Compound & Space group & System & Method & Remark & Result & experiment \\
\hline
Li3Ga5N6(010) slab & Cm, No. 8 & - & r2SCAN meta-GGA & - & surface energy 1.55 J/m2 & - \\
Ba5Te4Se & Immm, No. 71 & - & r2SCAN+rVV10 & - & C44 12.4 GPa; C55 36.0 GPa; C66 12.5 GPa & - \\
NiRhTeO6 & P4_2nm, No. 102 & - & r2SCAN meta-GGA & - & ρ 6.69 g cm⁻³; ΔE vs. competing phases 6 meV atom⁻¹; cohesive energy 4.33 eV atom⁻¹ & - \\
Ba2MgIn2Bi4 & C2/m, No. 12 & - & HSE06 hybrid DFT & - & calculated energy band gap 0.00 eV & - \\
Na2BSO4F3 & P-1, No. 2 & Pb(Na) center (next to 3 F and 3 O), 1 in 8 & PET-OMat-S (machine-learned potential) & - & ΔE_sub 2.83 eV & - \\
tellurite (TeO2) & - & (001) slab & r2SCAN+D4 & - & surface ionization energy 6.09 eV & - \\
α-Li7VN4 & - & electron carriers & HSE06 + SOC & - & Seebeck coefficient at room temperature and a carrier concentration of 1e+18 cm⁻³ -584 μV K⁻¹; Seebeck coefficient at room temperature and a carrier concentration of 1e+19 cm⁻³ -386 μV K⁻¹; Seebeck coefficient at room temperature and a carrier concentration of 1e+20 cm⁻³ -193 μV K⁻¹; Seebeck coefficient at room temperature and a carrier concentration of 1e+21 cm⁻³ -48 μV K⁻¹ & - \\
CuInSe2(110) on a LaYO3(100) substrate & - & - & r2SCAN+rVV10 with HSE06 band edges & - & barrier height for holes going from CuInSe2 to LaYO3 2.13 eV; barrier height for electrons going from LaYO3 to CuInSe2 -3.49 eV & - \\
VRhPd & Cmcm, No. 63 & - & r2SCAN meta-GGA & - & (ρλ)_max (worst transport axis) 40.5 ×10⁻¹⁶ Ω m² & - \\
K2SrP4O12 & I-4, No. 82 & V(O) center, site 8g at 0.19 0.75 0.34, in the growth that favours it most & r2SCAN with HSE06 band edges & further charges may be stable & E_form (E_F at midgap) 1.11 eV & - \\
wurtzite AlN & P63mc & Ag substituting for Al, 1 in 36 & r2SCAN meta-GGA & - & calculated maximum gap around the Fermi energy 3.418 eV; calculated E_LUMO − E_HOMO 0.000 eV & undoped AlN (P63mc): band gap 6.0 eV (direct) \\
Ga0.1Ge0.3Se0.6 glass & - & - & r2SCAN+rVV10 & a learned potential made the glass & dielectric constant (electronic part) 7.74; static dielectric constant κ 13.2 & - \\
AgGeTaO5 & C2/c, No. 15 & - & r2SCAN shifted to the HSE06 gap & - & static refractive index n(0) 1.98; clamped-ion dielectric permittivity ε(∞) 3.93; index of refraction n for 589 nm light 2.03; zero-frequency electronic birefringence Δn(0) 0.069; refractive-index anisotropy at 589 nm 0.080; V_d 31 & - \\
VHf2NbC4 & Cmmm, No. 65 & - & GGA-PBEsol & - & lowest zone-center optical phonon frequency (negative if imaginary) 114.9 cm^-1 & - \\
TlLaGeSe4 & Pbca, No. 61 & Pr(La) center, in the growth that favours it most & r2SCAN+rVV10 with HSE06 band edges & Its formation energy is below zero at every Fermi level, so either the crystal takes up this defect in bulk, or a competing phase that would limit it isn't listed & E_form at the VBM (q = 0) -0.16 eV & - \\
Y3Ni8Rh & R-3m, No. 166 & - & r2SCAN meta-GGA & - & spontaneous magnetization 0.15 T; electron spin polarisation at ε_F -30 % & - \\
CoB & Pnma, No. 62 & +1.6% biaxial strain in the (001) plane, other dimensions held & GGA-PBEsol & without LO-TO splitting & maximum zone-center phonon frequency (no LO-TO splitting) 677 cm^-1 & - \\
HfNb3O6 & R-3, No. 148 & V(Hf) center, in the growth that favours it most & r2SCAN with HSE06 band edges & - & E_form at the VBM (q = -4) 8.45 eV & - \\
TiCoPdSn & I-4m2 & - & r2SCAN meta-GGA & - & ε″ (interband, 0.5 eV) 28; ε″ (interband, 0.75 eV) 33; ε″ (interband, 1 eV) 27; ε″ (interband, 1.25 eV) 32; ε″ (interband, 1.5 eV) 26; ε″ (interband, 2 eV) 20 & - \\
Tl2USb2S6 & P-1, No. 2 & - & r2SCAN+rVV10 & - & electron effective mass at 2° from the b axis 6.0 m_0 & - \\
SrIn2P2 & P6_3/mmc, No. 194 & - & r2SCAN+rVV10 & - & volume per atom 26.1 Å3/atom & volume 25.86 Å³/atom (90 K, diffraction) \\
Ti2ZrMoTe8 & P2/m, No. 10 & atomically thin sheet, 1 layer & r2SCAN+rVV10 & not the ground state & average nearest-neighbor distance 2.783 Å; thickness between the outermost atoms 3.533 Å; lattice constant a 6.587 Å; b 7.575 Å & - \\
Hf3Ta3FeGa2 & P-62m & - & r2SCAN + SOC & - & m_orb(Fe) for M ∥ a 0.021 μB & - \\
Ba3Ce2(CO3)5F2 & C2/m & (001) surface, ending in 2 O over BaC and, on the other side, ending in F over Ba & r2SCAN+U & - & mean surface excess energy per unit area 0.55 J/m2; occupied surface-state energy relative to the VBM 0.14 eV; E_CBM − E_SS (lowest unoccupied surface state) 0.21 eV; mean surface stress (f_xx + f_yy)/2 (tension positive) 0.6 N/m & - \\